| crystal | symmetry | system | measured | theory | remark | result |
|---|---|---|---|---|---|---|
| monoclinic ZrHf<sub>2</sub>N | C2/m | - | - | DFT-PBEsol | - | N(E) within ~0.4 eV of E<sub>F</sub> 0.691 states/eV per atom |
| HfPd2 | Fmmm | - | - | TM | - | N(E) within ~0.4 eV of E<sub>F</sub> 0.556 states/eV per atom |
| monoclinic Pt<sub>4</sub>Ta | C2/m | - | - | r²SCAN+D3(BJ)+SOC | - | N(E) within ~0.4 eV of E<sub>F</sub> 0.882 states/eV per atom |
| trigonal Mo<sub>2</sub>Ta<sub>2</sub>S<sub>5</sub>Se<sub>3</sub> | P3m1 | neutral selenium monovacancy (V<sub>Se</sub>) (site 2 of 3), supercell of 48 atoms | - | DFT (LDA) | doubtful: the cells may differ in a second way, such as a distortion that only some of them made, so their differences needn't come from the stated change | N(E) within ~0.4 eV of E<sub>F</sub> 0.429 states/eV per atom |
| monoclinic Li<sub>2</sub>Se<sub>2</sub>SbPS<sub>2</sub> | Pm | in the Li<sub>2</sub>Se<sub>2</sub>AsPS<sub>2</sub> lattice | - | DFT (r2SCAN) | - | N(E) within ~0.4 eV of E<sub>F</sub> 0.060 states/eV per atom |
| Heusler AlPd<sub>2</sub>Sc | Fm-3m | - | - | hybrid DFT (HSE06) | - | N(E) within ~0.4 eV of E<sub>F</sub> 0.390 states/eV per atom |
| monoclinic Pt<sub>5</sub>Ta | P2/m | - | - | optPBE-vdW | - | N(E) within ~0.4 eV of E<sub>F</sub> 0.745 states/eV per atom |
| tetragonal PtTi<sub>2</sub> | I4/mmm | neutral interstitial nitrogen atom (N<sub>i</sub>), supercell of 27 atoms | - | DFT (r2SCAN) | - | N(E) within ~0.4 eV of E<sub>F</sub> 0.698 states/eV per atom |
| monoclinic Pb<sub>6</sub>S<sub>5</sub> | C2/m | thallium atom occupying a lead lattice site (Tl<sub>Pb</sub>) (site 2 of 2), on 1 of 18 sublattice sites | - | DFT-PBEsol | - | N(E) within ~0.4 eV of E<sub>F</sub> 0.218 states/eV per atom |
| Fe6SnSi | P4/mmm | Mn substituting for Fe (8-fold site), 1 in 24 | - | DFT (r2SCAN) | - | N(E) within ~0.4 eV of E<sub>F</sub> 0.735 states/eV per atom; near-E<sub>F</sub> spin polarization -40.88 %; total spin magnetic moment of the cell 53.8 Bohr magnetons; highest spin moment of any atom 2.729 Bohr magnetons |
| orthorhombic Mo<sub>2</sub>WNbSe<sub>8</sub> | Imm2 | - | - | TM | - | N(E) within ~0.4 eV of E<sub>F</sub> 0.279 states/eV per atom |
| trigonal Mo<sub>2</sub>W<sub>3</sub>NbC<sub>3</sub> | P3m1 | neutral tungsten monovacancy (V<sub>W</sub>) (site 3 of 3), supercell of 36 atoms | - | rev-vdW-DF2 | - | N(E) within ~0.4 eV of E<sub>F</sub> 0.439 states/eV per atom |
| tetragonal Al<sub>4</sub>Co<sub>2</sub>TaTi | P4mm | zirconium atom occupying a tantalum lattice site (Zr<sub>Ta</sub>), on 1 of 4 sublattice sites | - | r²SCAN+rVV10 | - | N(E) within ~0.4 eV of E<sub>F</sub> 0.637 states/eV per atom |
| tetragonal GaZr<sub>2</sub>Sb<sub>3</sub> | P-4m2 | zinc atom occupying a gallium lattice site (Zn<sub>Ga</sub>), on 1 of 4 sublattice sites | - | rVV10 | - | N(E) within ~0.4 eV of E<sub>F</sub> 0.463 states/eV per atom |
| Sn2Si4C5Ge | Pmm2 | at 10 GPa | - | DFT (LDA) | - | N(E) within ~0.4 eV of E<sub>F</sub> 0.087 states/eV per atom |
| cubic NpN | Fm-3m | - | ordered moment = 1.4 μB (polycrystal, for Np) | PBEsol+D4 | - | N(E) within ~0.4 eV of E<sub>F</sub> 1.938 states/eV per atom; near-E<sub>F</sub> spin polarization 67.80 %; highest spin moment of any atom 2.269 Bohr magnetons |
| rhombohedral RuCoFeGe | R-3m | superlattice, 2/2 stacking | - | DFT (r2SCAN) | - | N(E) within ~0.4 eV of E<sub>F</sub> 0.297 states/eV per atom; near-E<sub>F</sub> spin polarization 55.18 %; G<sub>Hill</sub> 90.85 GPa; isotropic Young's modulus in the Voigt–Reuss–Hill (VRH) scheme 240.1 GPa; highest spin moment of any atom 3.183 Bohr magnetons; ν<sub>VRH</sub> 0.321 |
| MgFePdPt | Pmmm | 1 + 1 superlattice | - | MS-PBEl | - | N(E) within ~0.4 eV of E<sub>F</sub> 0.509 states/eV per atom; near-E<sub>F</sub> spin polarization -54.59 %; highest spin moment of any atom 3.235 Bohr magnetons |
| orthorhombic MoP<sub>2</sub> | Cmc2<sub>1</sub> | gold atom occupying a molybdenum lattice site (Au<sub>Mo</sub>), on 1 of 12 sublattice sites | - | OFR2 | - | N(E) within ~0.4 eV of E<sub>F</sub> 0.237 states/eV per atom |
| triclinic Al<sub>2</sub>Ag<sub>5</sub> | P-1 | indium atom occupying an aluminum lattice site (In<sub>Al</sub>), on 1 of 8 sublattice sites | - | DFT (r2SCAN) | - | N(E) within ~0.4 eV of E<sub>F</sub> 0.264 states/eV per atom |
| cubic AlTa<sub>6</sub>Ge | Pm-3 | neutral interstitial carbon atom (C<sub>i</sub>), supercell of 32 atoms | - | r²SCAN+SOC | - | N(E) within ~0.4 eV of E<sub>F</sub> 0.859 states/eV per atom |
| A15 V3Pt | Pm-3n | - | - | HSE12s | - | N(E) within ~0.4 eV of E<sub>F</sub> 0.725 states/eV per atom |
| hexagonal Zn<sub>3</sub>Pt<sub>2</sub>Sr | P6/mmm | zirconium atom occupying a strontium lattice site (Zr<sub>Sr</sub>), on 1 of 6 sublattice sites | - | r²SCAN+D3(BJ) | - | N(E) within ~0.4 eV of E<sub>F</sub> 0.367 states/eV per atom |
| WN | P63mc | V substituting for W (site 2 of 2), 1 in 16 | - | DFT-PBEsol | - | N(E) within ~0.4 eV of E<sub>F</sub> 0.419 states/eV per atom |